First-principles data

[EAM (force field)] intermetallic Ti3Mo3Al2 (R32, rhombohedral): incompressibility = 145 GPa
[EAM (force field)] intermetallic WTa2Pt (P4/mmm, tetragonal) (remark: doubtful: it relaxed to a cell whose proportions differ from the given one's by over 8%): incompressibility = 207 GPa
[DFT (PBEsol)] InGa2AlP4 (P-42m): incompressibility = 80 GPa
[PET-MAD-S 1.6 (machine-learned potential)] Hg2Zn3S4Se (R3m): incompressibility = 63 GPa
[DFT (PBE)] ReO3 (P63/mmc): incompressibility = 216 GPa [experiment: ReO3 (rhombohedral): bulk modulus 129 GPa]
[PET-OMat-S (machine-learned potential)] YSi2 (P6/mmm): incompressibility = 78 GPa
[DFT (PBE)] TmPd4In3 (R-3m): incompressibility = 111 GPa
[PET-MAD-S 1.6 (machine-learned potential)] GaAl2Sb2As (I-4m2): incompressibility = 55 GPa
[DFT (PBEsol)] intermetallic CoRuAl2 (P4/mmm, tetragonal): incompressibility = 206 GPa
[DFT-LDA] half-Heusler HfPtGe: incompressibility = 174 GPa
[EAM (force field)] Au (Fm-3m): incompressibility = 167 GPa [experiment: bulk modulus 167 GPa (fcc, ultrasonic)]
[r2SCAN+rVV10] cesium auride (Pm-3m, cubic): incompressibility = 17 GPa
[DFT (PBEsol)] titanium (Fm-3m, cubic): incompressibility = 115 GPa [experiment: Ti (P63/mmc): bulk modulus 104 GPa (293 K)]
[DFT (PBEsol)] LiZnGe (lithium zinc germanide) (P6_3mc, hexagonal): incompressibility = 58 GPa
[PET-MAD-S 1.6 (machine-learned potential)] InAu2Sb3 (indium gold antimonide) (Imm2, orthorhombic): incompressibility = 61 GPa
[r2SCAN meta-GGA] FLiBe (Fd-3m, cubic): incompressibility = 87 GPa